Computed values

| crystal | space group | theory | volume [Å3/atom] | expt. |
|---|---|---|---|---|
| cubic LuAgCuAl | F-43m | MS1 | 17 | - |
| tetragonal Rh4CoNi4 | I4/mmm | PET-OMat-S (machine-learned potential) | 12 | - |
| orthorhombic Mo3RuAl5B3 | Cmcm | r²SCAN | 12 | - |
| tetragonal HfV3P2 | I4mm | PET-OMat-S (machine-learned potential) | 14 | - |
| Rb3P | P63/mmc | r2SCAN+rVV10 | 39 | - |
| monoclinic MgAgInSe3 | Cm | PBEsol | 27 | - |
| NiAs-type MgTe | P6_3/mmc | HSE06+D3 | 26 | MgTe (P63mc): volume = 32.42 Å³/atom (diffraction) |
| tetragonal CuHg2AlSe4 | I-4 | HSE06+D3 | 24 | - |